Calculations on ZrSn2Se6 in P-31m with rev-vdW-DF2 yield a mean atomic volume of 26.2 Å3/atom. Calculations on ScGeNO2 in Imma with SevenNet-l3i5+D3(BJ) (machine-learned potential) yield a mean atomic volume of 10.1 Å3/atom. With PBEsol, we obtain for Ga2GeTe in #43 (I-42d site ordering) a mean atomic volume of 26.5 Å3/atom. Calculations on Ti2HfRh3 in #123 with r2SCAN yield a mean atomic volume of 15.5 Å3/atom. Calculations on NbRu2Au in #123 with r2SCAN yield a mean atomic volume of 15.2 Å3/atom. Calculations on Ti6Sb2P in #189 with r2SCAN yield a mean atomic volume of 17.4 Å3/atom. With r2SCAN, we obtain for LaYO2(O2) in #12 a mean atomic volume of 14.9 Å3/atom. Calculations on RhSbTe in #31 with PBEsol yield a mean atomic volume of 22.6 Å3/atom. Calculations on Sm2Cu(SO4)2(TeO3)2 in #2 with r2SCAN yield a mean atomic volume of 13.8 Å3/atom. In experiments on it, the volume is 13.80 Å³/atom (298 K, diffraction). With r2SCAN+U, we obtain for Nb3V(PO4)6 in #1 a mean atomic volume of 14.1 Å3/atom. Calculations on Zn3InSi in #147 (treated as non-magnetic) with r2SCAN yield a mean atomic volume of 18.7 Å3/atom. Calculations on Rb3Ca2H4F3 in #71 with r2SCAN yield a mean atomic volume of 19.6 Å3/atom. Calculations on WAu3 in P63/mmc with r2SCAN yield a mean atomic volume of 17.1 Å3/atom. Calculations on Tl3Mn2PaTe6 in #12 with r2SCAN+rVV10 yield a mean atomic volume of 31.4 Å3/atom. With r2SCAN, we obtain for V2Mo in #139 a mean atomic volume of 13.9 Å3/atom. With MACE-MPA-0 (machine-learned potential), we obtain for Ni5Si in Cmmm a mean atomic volume of 10.8 Å3/atom. Calculations on Cu2VO3(PO4) in #8 with r2SCAN+U yield a mean atomic volume of 11.9 Å3/atom. Calculations on BClBrI in #11 (P = 1 GPa) with r2SCAN+D3(BJ) yield a mean atomic volume of 29.3 Å3/atom. With SCAN+rVV10, we obtain for Rb2TaNbS6 in #44 (remark: doubtful: the cells may differ in a second way, such as a distortion that only some of them made, so their differences needn't come from the stated change) a mean atomic volume of 26.5 Å3/atom. Calculations on IrSbTe in #198 with vdW-DF3-opt1 yield a mean atomic volume of 22.4 Å3/atom. With r2SCAN, we obtain for Ba3NpN4 in #31 a mean atomic volume of 20.6 Å3/atom. With r2SCAN, we obtain for NaSn2As2 in #166 (+0.75% uniaxial strain parallel to [1-100]) (remark: doubtful: this method may have relaxed the cell to another structure than the given one) a mean atomic volume of 25.9 Å3/atom. Experimentally, unstrained NaSn2As2 (R-3m) has a volume of 25.55 Å³/atom (diffraction). Calculations on InGeTe in R-3m with r2SCAN yield a mean atomic volume of 32.3 Å3/atom. With PET-OMAD-S (machine-learned potential), we obtain for Ca2MoO5 in C2 (at 9 GPa) a mean atomic volume of 13.4 Å3/atom.